Simulation summary

Within r²SCAN with the coupling to phonons, Y2ScGe2 in P4/mbm is found to have an electronic heat capacity coefficient γ_el (r2SCAN functional) of 15.07 mJ/(mol K²).
Within r²SCAN+U and HSE06, Co1 Fe1 O5 P1 in Pnma, orthorhombic is found to have a frequency of the strongest IR mode of 1003 cm⁻¹, an intensity of the strongest IR band of 1317 km/mol, a sum of infrared (IR) band intensities of 7394 km/mol and a wavenumber of the highest-lying longitudinal polar phonon of 1188 cm⁻¹.
omega-Zr in P6/mmm was studied in PET-MAD-S 1.6 (machine-learned potential) (remark: without LO-TO splitting), where its maximum zone-center phonon frequency (no LO-TO splitting) equals 155 cm⁻¹.
Within HSE06+SOC, holes in CdZnTe2 in Cm is found to have a Seebeck coefficient (1e+18 cm⁻³ doping, 900 K) of 614 μV K⁻¹, a Seebeck coefficient (1e+19 cm⁻³ doping, 900 K) of 417 μV K⁻¹, a Seebeck coefficient (1e+20 cm⁻³ doping, 900 K) of 231 μV K⁻¹ and a Seebeck coefficient (1e+21 cm⁻³ doping, 900 K) of 80 μV K⁻¹.
KLiTe in P4/nmm was studied in r²SCAN+rVV10, where its Pugh's ratio B/G equals 1.70, its longitudinal wave velocity equals 3.50 km/s, its transverse sound velocity equals 2.01 km/s, its average speed of sound equals 2.23 km/s, its Θ_D equals 215 K and its lower limit of lattice thermal conductivity equals 0.44 W/(m·K).
Ag3 La1 Se3 in R-3, rhombohedral was studied in r²SCAN+rVV10, where its upper limit of the phonon spectrum equals 198 cm⁻¹, its frequency of the uppermost LO branch as q → 0 equals 192 cm⁻¹, its first moment of the normalized phonon density of states equals 105 cm⁻¹, its Debye temperature from the mean phonon frequency equals 201 K, its width of the widest forbidden frequency range between phonon bands equals 20 cm⁻¹ and its vibrational zero-point energy equals 19.5 meV atom⁻¹.
Within r²SCAN+rVV10, Se1 Te1 W1 in P-6m2, hexagonal is found to have a dE_g/dP of 44.8 meV/GPa, a theoretical band-gap deformation potential dE_g/d ln V of -1.67 eV, a theoretical a_V (lowest direct gap) of -1.67 eV and a B of 37.2 GPa.
Within DFT-HSE06, (NO)(IF5)(NO3) in P-1 is found to have a theoretical electronic band gap of 3.3 eV.
Cu1 La4 in I4/m, tetragonal was studied in DFT-r2SCAN, where its E_f equals -0.1 eV per atom.
La6As5 in C2/m was studied in r²SCAN+rVV10, where its E_f equals -1.6 eV per atom.
Ba3 O26 Si4 Ta6 in P-62m, hexagonal was studied in DFT-r2SCAN, where its electron polaron coupling constant α equals 5.45, its stabilisation energy of the electron polaron equals 388 meV and its averaged LO-phonon energy E_LO equals 66 meV.
Ga3 Ru1 Y2 in P63/mmc, hexagonal was studied in DFT-r2SCAN, where its Ga 4p electron count per atom (filled states) equals 2.3 and its normalized first moment of the occupied Ga 4p projected density of states about E_F equals -3.01 eV.
Within r²SCAN+rVV10, Br2 Pb2 S1 in Cmcm, orthorhombic is found to have a size of the Br NMR quadrupolar coupling C_Q of 55.2 MHz and a highest zero-field quadrupole resonance frequency of the Br nuclei of 29.7 MHz.
B6 Os1 Tb2 in Pbam, orthorhombic was studied in DFT-r2SCAN, where its electronic density of states at the Fermi level N(E_F) equals 0.069 per eV per atom.
Sr4GeTe5 in I4 was studied in r²SCAN+rVV10 and r²SCAN, where its second-order elastic constant C11 equals 83.3 GPa, its second-order elastic constant C12 equals 18.1 GPa, its second-order elastic constant C13 equals 9.4 GPa, its second-order elastic constant C33 equals 84.8 GPa, its second-order elastic constant C44 equals 12.5 GPa and its second-order elastic constant C66 equals 25.2 GPa.
Zr5C4O in Immm was studied in DFT-r2SCAN, where its (ρλ)_max (worst transport axis) equals 35.5 ×10⁻¹⁶ Ω m².
Ge2 Ni1 Rh4 in R-3m, rhombohedral was studied in DFT-HSE06, where its theoretical electronic band gap equals 0.0 eV.
Ba3 Pd8 Sr1 in R3m, rhombohedral was studied in DFT-r2SCAN, where its theoretical electronic band gap equals 0.0 eV.
fergusonite lanthanum orthoniobate was studied in DFT-r2SCAN, where its rms vibrational amplitude of lanthanum along a single axis at T = 0 K equals 0.033 Å, its rms vibrational amplitude of niobium along a single axis at T = 0 K equals 0.035 Å and its rms vibrational amplitude of oxygen along a single axis at T = 0 K equals 0.060 Å.
Within PET-OMat-S (machine-learned potential), silver thioaluminate in Fdd2, orthorhombic is found to have an atomic volume of 22 Å^3/atom. In the lab, AgAlS2 (P3m1) shows a volume of 18.14 Å³/atom (diffraction).
Ni2 Ta1 in P6/mmm, hexagonal was studied in BEEF-vdW, where its E_f equals -0.2 eV per atom.
Within r²SCAN+rVV10, In4BiSb3 in P2/m is found to have a bulk modulus B_0 of 22 GPa.
As3 Cs1 Mg1 Zn3 in Pmm2, orthorhombic was studied in DFT-r2SCAN, where its atomic volume equals 24 Å^3/atom.
Ca3 F3 S1 in R-3, rhombohedral was studied in DFT-r2SCAN, where its Ca c-axis RMS displacement at 298 K equals 0.088 Å, its square root of the mean-square displacement (MSD) of Ca along an axis normal to c at 298 K equals 0.091 Å, its S c-axis RMS displacement at 298 K equals 0.084 Å, its square root of the mean-square displacement (MSD) of S along an axis normal to c at 298 K equals 0.087 Å, its F c-axis RMS displacement at 298 K equals 0.097 Å and its square root of the mean-square displacement (MSD) of F along an axis normal to c at 298 K equals 0.108 Å.